Crystal  Symmetry  System  measured  Functional  Remark  Result
Li3IBr2  Cc  -  -  r2SCAN+rVV10  -  average electron effective mass 0.40 m_0
orthorhombic Y7LaO12 (011)  #24  O-terminated, with LaO beneath, from the bulk band edges  -  HSE06 hybrid DFT  -  surface electron affinity χ 0.17 eV
orthorhombic In4NiPr  #63  neutral indium vacancy defect (VIn), 4a site (0, 0, 0), In-rich conditions  -  r2SCAN meta-GGA  -  formation energy 0.90 eV
rhombohedral (NO)F·3HF  #146  -  -  r2SCAN+rVV10  -  magnetic moment 0.00 Bohr magnetons per atom
trigonal Ti3AsO2  #164  -  -  HSE06 hybrid DFT  -  atomic volume 11.7 Å³ per atom
monoclinic V2SiO6  #11  -  -  r2SCAN+U  -  calculated band gap 1.68 eV
trigonal Ta2NiBa3O9  #164  at a temperature of 600 K  -  r2SCAN+U  -  lattice thermal conductivity along the a axis within a single 100 nm grain 2.8 W/(m·K); phonon thermal conductivity in the b direction inside one 100 nm grain 2.8 W/(m·K); grain-interior phonon thermal conductivity parallel to c at 100 nm grain size 2.3 W/(m·K)
trigonal Bi2Cd2Mg  #164  -  -  r2SCAN meta-GGA  -  DOS near EF (about ±0.2 eV) 0.217 states/eV per atom
hexagonal Sn3NiHf5  #193  -  -  r2SCAN meta-GGA  -  CIELAB lightness L* 74; CIELAB yellow-blue coordinate b* -1; colour coordinate C* (CIELAB) 3
Hf2PdZn6  P-3m1  -  -  r2SCAN meta-GGA  -  ωp 3.55 eV; √⟨v_F²⟩ 3.82 ×10⁵ m/s; ρ·λ 16.8 ×10⁻¹⁶ Ω m²; smallest principal plasma frequency 3.14 eV; maximum Drude plasma frequency 4.25 eV; ρλ product along the best axis 12.6 ×10⁻¹⁶ Ω m²
rhombohedral Fe17Sm2N3  -  -  density = 7.67 g/cm³  r2SCAN meta-GGA  -  shear modulus 87.0 GPa; Young's modulus of elasticity 220 GPa; lateral contraction ratio ν 0.26; theoretical density 7.71 g/cc; bulk modulus −V(∂P/∂V) 153 GPa; universal anisotropy 0.05
CO2-III  #64  under 2 GPa pressure  -  rev-vdW-DF2  -  calculated lowest direct band-gap energy E_dir 7.224 eV
orthorhombic TiEu2O5  #62  Eu-151 Moessbauer spectrometry  -  r2SCAN meta-GGA  -  ⟨δ⟩ relative to EuF3 1.1 mm/s
tetragonal Pt6MnSc  #123  -  -  r2SCAN meta-GGA  -  theoretical density 17.16 g/cc; energy relative to competing phases 7 meV/atom; crystal binding energy relative to isolated atoms 5.96 eV per atom; electronic DOS g(EF) 0.80 per eV per atom
trigonal MoTeSe  #164  light: 520, lifetime: 1, gap: G0W0, bands: semilocal  -  G0W0@r2SCAN, with r2SCAN's spin-orbit correction  -  calculated absorber band gap in the cell 0.86 eV
tetragonal Ni2RhTa  #139  -  -  HSE06 hybrid DFT  -  formation energy per atom -0.43 eV per atom
monoclinic CuBiO2  #11  conduction-band electrons  -  r2SCAN + SOC  The undoped crystal's own electrons and holes change the coefficient by 10 μV/K or more up to 10¹⁸ per cm³ at 900 K, and the second set's often at heavier doping and lower temperature too. Those values hang on the gap, and on giving electrons and holes the same relaxation time. r2SCAN usually makes a gap too narrow. HSE06 gives these bands a gap of 1.75 eV  max. power factor/τ (Seebeck magnitude ≥ 100 μV/K, T = 300 K) 2.9 ×10¹⁰ W/(m K² s); max. power factor/τ (Seebeck magnitude ≥ 100 μV/K, T = 600 K) 8.2 ×10¹⁰ W/(m K² s); max. power factor/τ (Seebeck magnitude ≥ 100 μV/K, T = 900 K) 25 ×10¹⁰ W/(m K² s)
tetragonal SrRbAs  #129  -  -  DFT (PBEsol)  -  average electron effective mass 0.21 m_0
La10Si8N3  P-62m  -  -  r2SCAN meta-GGA  -  number of electrons in occupied 2p states per N atom 3.8; band center ε_2p − EF of occupied N states -2.97 eV
LaPO4  Pnma  -  LaPO4 (P21/c): volume = 12.74 Å³/atom (diffraction)  r2SCAN meta-GGA  -  atomic volume 14.9 Å³ per atom
orthorhombic SnRh2Si  #59  -  -  r2SCAN meta-GGA  -  RMS Fermi velocity vF,rms 8.02 10⁵ m/s
bixbyite Ga2O3  -  -  Ga2O3 (β, C2/m): smallest direct gap = 4.9 eV (ARPES)  HSE06 hybrid DFT  -  calculated lowest direct band-gap energy E_dir 4.440 eV
CrPt2Ga  P4/mmm  -  -  HSE06 hybrid DFT  -  DOS near EF (about ±0.4 eV) 0.218 states/eV per atom; maximum site-projected spin moment 3.798 μ_B
WO2  P63/mmc  -  -  r2SCAN+D4  -  shear modulus 64 GPa; Young's modulus of elasticity 161 GPa
rhombohedral InLaTe2  #166  -  -  r2SCAN+rVV10  -  principal EFG component Vzz at the La site 0.41 ×10²¹ V/m²; EFG asymmetry parameter η at the La site 0.00; magnitude of the La quadrupole coupling constant 2.03 MHz; highest-frequency La NQR line 0.436 MHz; principal EFG component Vzz at the In site -0.46 ×10²¹ V/m²; EFG asymmetry parameter η at the In site 0.00
tetragonal MnCs3Cl7  #127  -  -  r2SCAN+U+rVV10 shifted to the HSE06 gap  -  calculated absorption edge offset above Eg 0.11 eV; lowest photon energy with direct absorption coefficient α_dir ≥ 10 μm⁻¹ 2.72 eV; direct optical absorption coefficient α at λ = 589 nm 2.2 per μm; ideal solar cell efficiency η (thickness L = 0.5 μm, direct absorption) 19.4 %
triclinic Gd2ZnS2O14Te2  #2  at a temperature of 300 K  -  r2SCAN meta-GGA  -  median heat-carrier speed 2.3 km s⁻¹
rhombohedral GaIn3Se4  #160  uniaxial [11-20] strain of -1.6%  -  rVV10  -  lowest optical phonon frequency at Γ (imaginary shown as negative) 17.45 cm-1
LaAuGa2  R-3m  -  -  r2SCAN meta-GGA  -  lowest optical phonon frequency at Γ (imaginary shown as negative) 72.15 cm-1; phonon-induced electrical resistivity parallel to the basal plane at 300 K 22.98 uOhm cm; phonon-induced electrical resistivity in the c direction at 300 K 41.22 uOhm cm; electron-phonon coupling strength λ 0.467; electron mean free path λ (300 K) 6.306 nm
orthorhombic SnCdSTe  #25  -  -  PET-OMAD-S (machine-learned potential)  -  lowest optical phonon frequency at Γ (imaginary shown as negative) 48.26 cm-1
rhombohedral Fe2Cr3Si2  #160  -  -  r2SCAN meta-GGA  -  slope of ln(magnetic moment) vs. ln(volume) 4.13; bulk modulus −V(∂P/∂V) 157 GPa
trigonal AlSc2F9 (01-11)  #164  terminated by half a plane of F, with F and Sc2AlF6 beneath, from the bulk band edges  -  HSE06 hybrid DFT  -  surface electron affinity χ 3.20 eV